{"formula": "Ag3SbSe2S2", "sg": "C2", "xc": "r2SCAN+rVV10", "elastic stiffness constant C11 [GPa]": 53.3, "elastic stiffness constant C12 [GPa]": 31.7, "elastic stiffness constant C13 [GPa]": 28.8, "elastic stiffness constant C22 [GPa]": 45.3, "elastic stiffness constant C23 [GPa]": 37.1, "elastic stiffness constant C33 [GPa]": 68.0}
{"formula": "NbOsSb", "sg": "F-43m", "xc": "MACE-MPA-0 (machine-learned potential)", "softest optical mode frequency at q = 0 (negative if unstable) [cm⁻¹]": 163.4}
{"formula": "Ruddlesden–Popper Sr₃Ti₂O₇", "sg": "I4/mmm", "experiment": "a = 3.898, c = 20.341 Å (powder, 300 K, X-ray diffraction)", "xc": "DFT (PBEsol)", "lattice constant a [Å]": 3.886, "c-axis lattice parameter [Å]": 20.214}
{"formula": "CsAu (110) (Pm3̄m)/MnO (100) (Fm3̄m) interface", "xc": "r2SCAN+rVV10", "interfacial work of separation [J/m²]": 0.65, "shortest interatomic distance across the interface [Å]": 2.75, "interface dipole Δ [eV]": -0.88}
{"formula": "Ba₂CuO₃", "sg": "Immm", "xc": "r2SCAN+rVV10", "formation enthalpy [eV per atom]": -2.25}
{"formula": "SrCaTaN₃", "sg": "Cc", "xc": "r2SCANh", "calculated Eg^dir [eV]": 3.83, "density ρ [g cm⁻³]": 5.53, "ΔE vs. competing phases [meV/atom]": 4}
{"formula": "ZrNbMn₄", "sg": "R3m", "xc": "DFT (r2SCAN)", "minimum Mn–Mn interatomic distance [Å]": 2.51, "shortest Zr–Mn bond length [Å]": 2.91, "shortest Nb–Mn bond length [Å]": 2.92}
{"formula": "YPaS₃", "sg": "Pnma", "xc": "DFT (r2SCAN)", "average net Bader charge per Y atom [e]": 1.95, "average net Bader charge per Pa atom [e]": 2.03, "average net Bader charge per S atom [e]": -1.33}
{"formula": "MgCuAl₃", "sg": "P2₁/m", "xc": "DFT (r2SCAN)", "n(Cu 3d) per atom summed over filled states": 9.7, "occupied Cu 3d band center relative to the Fermi level [eV]": -4.21, "n(Al 3p) per atom summed over filled states": 2.4, "occupied Al 3p band center relative to the Fermi level [eV]": -4.19}
{"formula": "ZnIn₂GeN₄", "sg": "Pna2₁", "xc": "DFT (r2SCAN)", "total magnetic moment per atom [μB per atom]": 0.00}
{"formula": "NaMoO(PO4)", "sg": "C2/c", "xc": "r2SCAN+U shifted to the HSE06 gap", "index of refraction for c-polarized light (589 nm)": 0.26, "refractive index n at 589 nm for polarisation normal to (100)": 1.85, "b-axis refractive index at 589 nm": 1.86}
{"formula": "Zr₂TiSe₆", "sg": "C2/m", "xc": "HISS", "remark": "doubtful", "calculated smallest direct gap [eV]": 1.129}
{"formula": "AgMg₂InSe₄", "sg": "I4̄2m", "case": "V_In", "xc": "r2SCAN+rVV10 with HSE06 band edges", "remark": "further charges may be stable", "photoluminescence linewidth at 300 K for recombination of a valence-band hole with the defect in charge state -1 [eV]": 0.43}
{"formula": "SiN₂", "sg": "Pa3̄", "case": "+1.2% uniaxial deformation along [001]", "xc": "DFT (r2SCAN)", "remark": "doubtful", "reciprocal of the direction-averaged inverse hole effective mass [m₀]": 0.703}
{"formula": "CsCNSe", "sg": "Pnma", "case": "(100) slab, 12.1 Å slab", "xc": "hybrid DFT (HSE06)", "E_surf [J/m²]": 0.10}
{"formula": "PdRuSbTe₃", "sg": "Pm", "xc": "r2SCAN+rVV10", "cell volume per atom [Å³ per atom]": 23.8}
{"formula": "Cu₂ZnSiTe₃S", "sg": "Cm", "case": "Al_Zn, in the growth regime where the defect forms most readily", "xc": "r2SCAN with HSE06 band edges", "formation energy (EF = Eg/2) [eV]": 1.11}
{"formula": "InGaAs (In content 18.75%)/InAlP (In content 81.25%) heterojunction on a (110) In₀.₁₈₇₅Ga₀.₈₁₂₅As substrate", "xc": "HSE06 + spin-orbit coupling", "CBO (In₀.₈₁₂₅Al₀.₁₈₇₅P relative to In₀.₁₈₇₅Ga₀.₈₁₂₅As) [eV]": 0.390, "VBO (In₀.₁₈₇₅Ga₀.₈₁₂₅As relative to In₀.₈₁₂₅Al₀.₁₈₇₅P) [eV]": 0.493, "calculated bandgap of In₀.₁₈₇₅Ga₀.₈₁₂₅As [eV]": 0.980, "calculated bandgap of In₀.₈₁₂₅Al₀.₁₈₇₅P [eV]": 1.863}
{"formula": "GaS (0001) (P6₃/mmc)/TiO₂ (100) (P4₂/mnm), lattice match 3", "xc": "r2SCAN+rVV10 with HSE06 band edges", "VBO (GaS relative to TiO₂) [eV]": 2.37, "CBO (GaS relative to TiO₂) [eV]": 1.27}
{"formula": "Mg₂WB₆", "sg": "P6/mmm", "xc": "DFT (r2SCAN)", "N(EF) including spin-orbit coupling [per eV per atom]": 0.15, "cohesive energy with SOC [eV per atom]": 5.63}
{"formula": "Ta (110) (Im3̄m) deposited on InGa₃N₄ (010) (Cm) [wurtzite (11-20)]", "xc": "r2SCAN+rVV10 with HSE06 band edges", "remark": "this method failed a lab check: a barrier's change between two metals on one substrate", "n-SBH [eV]": 0.267, "p-SBH [eV]": 1.92}
{"formula": "TiAl", "sg": "Pmma", "xc": "DFT (r2SCAN)", "bare conduction-electron plasma energy Ep [eV]": 3.09, "lowest principal unscreened plasma frequency [eV]": 2.55, "lowest-energy plasmon [eV]": 16.24, "solar absorptance of an opaque sample [%]": 45, "fraction of daylight transmitted by a 10-nm-thick film [%]": 22, "width of the photon-energy range with hyperbolic dispersion [eV]": 0.00}
{"formula": "Ba₃HfV₂O₉", "sg": "C2", "xc": "r2SCAN+U", "rms displacement of Ba along the a axis at 298 K [Å]": 0.070, "r.m.s. amplitude of vibration of barium parallel to the b axis at 298 K [Å]": 0.072, "rms displacement of Ba along c at 298 K [Å]": 0.071, "rms displacement of Hf along the a axis at 298 K [Å]": 0.054, "r.m.s. amplitude of vibration of hafnium parallel to the b axis at 298 K [Å]": 0.055, "rms displacement of Hf along c at 298 K [Å]": 0.054}
{"formula": "V₃Cr₂Al₂", "sg": "R3̄m", "xc": "DFT (r2SCAN)", "mean Cr spin moment together with the spin it induces in its surroundings [μ_B]": 2.39}